With r2SCAN+rVV10, we obtain for chalcopyrite BeSiAs2 (space group I-42d) an atomic volume of 18.8 Å3/atom.
With GGA-PBEsol, we obtain for WZn₂CaAs₄ (space group I4̄2m, tetragonal) an electronic density of states near the Fermi level (within about 0.2 eV) of 0.111 states/eV per atom, a C11 of 79.22 GPa, a C12 of 50.99 GPa, a C13 of 50.89 GPa, a C33 of 61.47 GPa and a C44 of -8.89 GPa.
Calculations on a film with its surfaces parallel to the (0001) planes of Mo₂Ta₅ (slab thickness ca. 13 Å, Miller indices {111} in the underlying cubic lattice, W substitution at the outermost Ta positions) with DFT-LDA yield a workfunction of 4.43 eV.
With HSE, we obtain for Ca₂LiIO₆ (space group P2₁/c, monoclinic) a calculated direct band gap of 5.21 eV, a calculated band gap including spin-orbit coupling of 5.03 eV and a calculated min. direct gap (incl. SOC) of 5.22 eV.
Calculations on cubic perovskite FeBaO₃ with r2SCAN+U yield a real relative permittivity (n² − k²) at 633 nm of 1.9 and an absorptive part ε2 of the complex permittivity for 633 nm light of 6.2.
With HSE, we obtain for IrRbCs₂Cl₆ (space group Fm3̄m, cubic) a calculated bandgap energy of 3.65 eV.
With r2SCAN+rVV10, we obtain for tetragonal tin dioxide (110) with a cubic palladium(111) overlayer, lattice match 3 a d_min (film–substrate) of 1.98 Å and an interface dipole of -1.13 eV.
With r²SCAN, we obtain for Nd2SnS5 (space group Pbam) (at 300 K) a lattice thermal conductivity of 2.8 W/(m K), a lattice thermal conductivity κl in the absence of isotopic disorder of 2.8 W/(m K), a polycrystalline lattice thermal conductivity (100 nm grain size) of 2.2 W/(m K), a phonon thermal diffusivity Dph of 1.6 mm²/s, a CV per unit volume of 1.73 MJ/(m³ K) and a specific-heat-weighted anharmonic phonon linewidth in percent of frequency of 2.2.
With GGA-PBEsol, we obtain for zinc blende AlAs (-0.75% isotropic strain within the (001) plane) a ΔE vs. the undeformed cell of 0.908 meV atom⁻¹ and a mean in-plane normal stress in the tension-positive convention of -0.824 GPa.
Calculations on Zn₃P₂O₈ (space group Fdd2, orthorhombic) with r²SCAN yield a ρ of 3.92 g/cm3, a formation energy ΔEcp relative to the most competing phases of 9 meV atom⁻¹ and a cohesive energy Ec of 4.73 eV per atom. In the lab, Zn3P2O8 (monoclinic) shows a density of 4 g/cm³ (288 K).
Calculations on dimorphite (As₄S₃) (space group Pnma, orthorhombic) (P = 0.5 GPa) with CHGNet 0.3.0+D3(BJ) (machine-learned potential) (remark: doubtful: it relaxed to a cell whose proportions differ from the given one's by over 8%) yield an atomic volume of 20.8 Å3/atom. As measured, As4S3 (Pnma) at ambient pressure has a volume of 26.08 Å³/atom (diffraction).
With r²SCAN, we obtain for ScNi₂Ga in contact with aluminum nitride (0001̄) a γ_int of 0.79 J/m2.
Calculations on PbSiGe₂ (space group C2/m, monoclinic) (under uniaxial strain of +3% in the [010] direction) with GGA-PBEsol yield a calculated bandgap energy of 0.00 eV.
With r²SCAN, we obtain for hexagonal NdPO₄ an electron effective mass m* of 0.88 m_e.
Calculations on the boron-phosphorus pair (B_Si–P_Si) in β-Si₃N₄ (space group P6₃/m, hexagonal) with HSE (remark: some electrons of B_Si–P_Si(-4) may be the host's own; B_Si–P_Si(-4) may not be converged; shallow levels aren't counted) yield a lowest stable q of -4 e.
With r2SCAN+rVV10, we obtain for PuTb₂Rb₂S₆ (space group C2/m, monoclinic) a nearest-neighbour Pu–S distance of 2.69 Å, a nearest-neighbour Tb–S distance of 2.75 Å and a nearest-neighbour Rb–S distance of 3.33 Å.